Computed values

| Formula | Symmetry | System | experiment | Functional | Remark | Result |
|---|---|---|---|---|---|---|
| AgO2 | P42/mnm, no. 136 | - | - | r2SCAN | - | formation energy 0.27 eV per atom |
| Rh2Bi3 | R-3c | - | - | r2SCAN | - | states at Fermi level with spin-orbit coupling 0.61 per eV per atom |
| CaPdZnGe | R3m, no. 160 | - | - | LDA | - | formation energy -0.55 eV per atom |
| Pb4Bi2Se7 | R-3m, no. 166 | - | - | r2SCAN+rVV10 | - | density 7.92 g/cm³; energy above competing phases 4 meV/atom; cohesive energy 3.36 eV/atom |
| ordered K0.4Li0.6Br | C2/m, no. 12 | - | - | HSE06 | - | computed band gap 5.74 eV |
| Ca7RhN6 | Ibam, no. 72 | - | - | r2SCAN | - | electron density of states mass 8.7 m_e; effective density of conduction states at 300 K 6.5e+20 per cm³; distance to the next conduction band of its spin 0.00 eV; hole mass 3.9 m_e; hole density of states mass 8.4 m_e; effective density of valence states at 300 K 6.1e+20 per cm³ |
| Hf3Pd12Cu | P4/mmm, no. 123 | - | - | r2SCAN | - | interband ε2 (3 eV) 19; interband ε2 (5 eV) 7.4 |
| Sr3Pd8Bi | R3m, no. 160 | - | - | r2SCAN | - | states at the Fermi level 0.61 per eV per atom |
| RbNaAgBi | P21/m, no. 11 | - | - | r2SCAN+rVV10 shifted to the HSE06 gap | - | computed onset above band gap 0.31 eV; onset of direct absorption at 10 per μm 1.83 eV; direct absorption at 589 nm 24 per μm; efficiency of an ideal solar cell 0.5 μm thick by direct absorption 24.0 % |
| B2 NdCd | - | - | - | r2SCAN | - | plasma frequency 4.02 eV; rms Fermi velocity 4.34 ×10⁵ m/s; resistivity times mean free path 14.6 ×10⁻¹⁶ Ω m²; spin polarisation of current -25 % |
| Mg(OH)F | P-3m1 | - | - | HSE06 | - | computed least direct gap 7.15 eV |
| Se-Ge-Te-Sb glass (28 at.% Ge, 24 at.% Te and 5 at.% Sb, balance Se) | - | - | - | r2SCAN+rVV10 | a learned potential made the glass | harmonic heat capacity (500 K) 0.269 J/(g K); harmonic heat capacity (600 K) 0.271 J/(g K) |
| magnesium tin nitride | I-42d, no. 122 | - | MgSnN2 (alloy, Fm-3m): band gap 2.3 eV | HSE06 | - | computed least direct gap 2.18 eV; computed band gap with spin-orbit coupling 2.17 eV; computed least direct gap with spin-orbit coupling 2.17 eV |
| Zr6CN5 | C2/m, no. 12 | - | - | r2SCAN | - | states at the Fermi level 0.27 per eV per atom |
| TaCoIr2 | P4/mmm | - | - | r2SCAN | - | largest atomic moment 1.44 μB; magnetisation 0.00 T; size of the spin polarisation at Fermi level 0.00 %; lead of parallel spins over the best other order -61 meV per magnetic atom |
| Cs5RbZnFeO5 | Cm, no. 8 | - | - | r2SCAN+U | - | electron effective mass 0.45 electron masses |
| NiAgCu3 | Imm2, no. 44 | (001)-plane biaxial strain: +3% | - | HSE06 | - | density of states within about 0.2 eV of the Fermi level 0.273 states/eV per atom; energy relative to the unstrained cell 9.541 meV/atom; mean in-plane stress, positive in tension 4.025 GPa |
| ZrFeCo2 | R-3m, no. 166 | - | - | r2SCAN | - | bulk modulus 154 GPa |
| Te-Sb-Ge-Se glass (22 at.% Sb, 15 at.% Ge and 13 at.% Se, balance Te) | - | - | - | r2SCAN with HSE06's shift | a learned potential made the glass | refractive index at 1550 nm 4.439 |
| kesterite Ag2ZnGeSe4 | - | - | - | r2SCAN with spin–orbit coupling | The undoped crystal's own electrons and holes change the coefficient by 10 μV/K or more up to 10¹⁹ per cm³ at 900 K, and the second set's often at heavier doping and lower temperature too. Those values, of which some even have their sign reversed, hang on the gap, and on giving electrons and holes the same relaxation time. r2SCAN usually makes a gap too narrow. HSE06 gives these bands a gap of 1.23 eV | undoped Seebeck coefficient (600 K) -398 μV/K; undoped Seebeck coefficient (900 K) -276 μV/K |
| Ba2NpS6 | P42/nmc, no. 137 | - | - | r2SCAN+rVV10 | - | electron effective mass 3.40 electron masses |
| Ba4MnSn3O12 | Im-3m, no. 229 | - | - | r2SCAN+U and HSE06 | - | highest polar longitudinal frequency 729 cm-1 |
| Sm2ZrS5 | Pnma, no. 62 | - | - | r2SCAN | - | shear modulus 46.7 GPa; Young's modulus 119 GPa; Poisson ratio 0.27; density 5.43 g/cm³; hydrostatic bulk modulus 86.5 GPa; universal anisotropy index 0.16 |
| Nb5Te4 | I4/m | -0.5% biaxial strain in the (001) plane | - | PBEsol | - | density of states within about 0.2 eV of the Fermi level 0.596 states/eV per atom; energy relative to the unstrained cell 0.710 meV/atom; mean in-plane stress, positive in tension -0.904 GPa |
| Sc4GeS2 | P21/m | Pb substituting for Ge, 1 in 4 | - | r2SCAN | - | lattice constant a 3.765 Å; lattice constant b 12.26 Å; lattice constant c 6.284 Å; mean distance from the doped site to its 6 nearest neighbours 2.928 Å; change in volume per atom 1.777 % |
| RbKSbF5 | Cmcm, no. 63 | - | - | HSEsol | - | computed band gap 6.02 eV |
| Hf2V2Rh | I4/mmm, no. 139 | - | - | r2SCAN | - | sizes of spin moments (with spin-orbit coupling, V) 1.36 μB |
| C10H8N2Se2 | P21/c, no. 14 | - | - | HSE06+D3(BJ) | - | computed smallest direct gap 3.397 eV |
| ScAlGe | Cmcm | - | - | r2SCAN | - | highest phonon energy 46 meV |
| SrNiP | P63/mmc, no. 194 | - | - | r2SCAN | - | absorption of a small sphere in water (400 to 700 nm) 34 μm²/μm³; absorption of a small sphere in water (700 to 1350 nm) 5.2 μm²/μm³ |
| LaRhC2 | P41 | electrons | - | r2SCAN with spin–orbit coupling | The undoped crystal's own electrons and holes change the coefficient by 10 μV/K or more up to 10²⁰ per cm³ at 300 K, up to 10²¹ at 600 K and up to 10²¹ at 900 K, and the second set's often at heavier doping and lower temperature too. Those values, of which some even have their sign reversed, hang on the gap, and on giving electrons and holes the same relaxation time. r2SCAN can close a real gap. HSE06 gives these bands a gap of 0.19 eV | Seebeck coefficient at 900 K (doping 1e+18 per cm³) 19 μV/K; Seebeck coefficient at 900 K (doping 1e+19 per cm³) 17 μV/K; Seebeck coefficient at 900 K (doping 1e+21 per cm³) -112 μV/K |
| GdLuO2(O2) | Cm, no. 8 | temperature: 300 | - | Boltzmann equation in r2SCAN | - | mean width of the phonons, as a share of their frequency, at 300 K by the Boltzmann equation in r2SCAN 1.43 %; share of the lattice thermal conductivity that is tunnelling between modes at 300 K by the Boltzmann equation in r2SCAN 1.04 % |